Simulation summary

HSE06 predicts that NbK₂Br₂Cl₄ (#12) has a calculated Eg of 1.24 eV. r2SCAN predicts that Li4MgGa2SnO8 (C2/m) has a calculated SOC-corrected band gap of 4.22 eV. HSE06 gives calcium ferrite-type Al₂CaO₄ (12 GPa) a me* of 0.78 mₑ. r2SCAN+rVV10 gives La₂OTe₂ (#72) a lattice vibrational free energy at 50 K of 26 meV per atom, a lattice vibrational free energy at 100 K of 20 meV per atom, a lattice vibrational free energy at 200 K of -4 meV per atom, a lattice vibrational free energy at 298 K of -40 meV per atom, a lattice vibrational free energy at 600 K of -193 meV per atom and a lattice vibrational free energy at 1000 K of -454 meV per atom. r2SCAN predicts that AlLaGe (#109) (remark: metallic, and in good metals electrons carry most of the heat) has a K/μ of 1.42, a speed of sound (longitudinal) of 5.12 km s⁻¹, a vt of 3.08 km s⁻¹, an average elastic wave velocity vm of 3.41 km s⁻¹, a Debye temperature TD of 354 K and an amorphous limit of the lattice thermal conductivity of 0.76 W m-1 K-1. When it is measured, the Debye temperature is 436 K (LaPtSi-type tetragonal, calorimetric, heat capacity). r2SCAN gives rock-salt ScN (Fm-3m) (at 600 K) a percentage ratio of third-order to harmonic forces under classical thermal sampling of 15, a percentage contribution of four-phonon processes to the scattering of heat-carrying phonons of 11 and a percentage of κ_lat carried by phonon coherences of 2. r2SCAN+rVV10 predicts that Cmc21 Mg2PN3(100) on P42/mnm NiF2(101) has an ideal work of separation of 2.21 J m-2, a shortest film–substrate distance of 1.90 Å and a dipole-induced potential shift at the interface of -2.76 eV. r2SCAN+rVV10 predicts that CdLi₂I₄ (#62) has a mean atomic volume of 32.7 A^3/atom.